## monoclinic VTi₂Li₂N₅ in #14
r²SCAN results
computed smallest valence-to-conduction band separation at the same k-point: 1.33 eV

## tetragonal barium cuprate (BaCuO₂) in #131
r2SCANh results
computed smallest valence-to-conduction band separation at the same k-point: 1.93 eV
ρ: 6.46 g/cm^3
decomposition energy (negative if stable): 33 meV/atom

## orthorhombic PbCsBr₂Cl in #63
r2SCAN+rVV10 results
computed smallest valence-to-conduction band separation at the same k-point: 3.46 eV
computed energy gap including spin-orbit interaction: 2.61 eV
experiment: PbCsBr2Cl (alloy, Pnma): band gap = 2.59 eV

## triclinic Al₂MgTe₃Se in #1
GW (G₀W₀@r2SCAN) results
computed smallest valence-to-conduction band separation at the same k-point: 3.58 eV
Z_VBM: 0.78
quasiparticle renormalization factor Z at the CBM: 0.81
computed energy gap including spin-orbit interaction: 3.36 eV
computed SOC-corrected minimum direct gap: 3.36 eV

## orthorhombic germanium monoxide (GeO) in #29
GW (G₀W₀@r2SCAN) results
computed smallest valence-to-conduction band separation at the same k-point: 3.40 eV
Z_VBM: 0.78
quasiparticle renormalization factor Z at the CBM: 0.80
computed energy gap including spin-orbit interaction: 3.32 eV
computed SOC-corrected minimum direct gap: 3.39 eV

## Ruddlesden-Popper Ba2SnO4 in I4/mmm
HSE results
computed smallest valence-to-conduction band separation at the same k-point: 4.72 eV

## tetragonal YBa₂O₃F in #129
GW (G₀W₀@r2SCAN) results
computed smallest valence-to-conduction band separation at the same k-point: 5.63 eV
Z_VBM: 0.77
quasiparticle renormalization factor Z at the CBM: 0.85
computed energy gap including spin-orbit interaction: 5.59 eV
computed SOC-corrected minimum direct gap: 5.59 eV

## trigonal SnNa₂TeO₆ in #163
HSE results
computed smallest valence-to-conduction band separation at the same k-point: 4.36 eV
computed energy gap including spin-orbit interaction: 4.28 eV
computed SOC-corrected minimum direct gap: 4.36 eV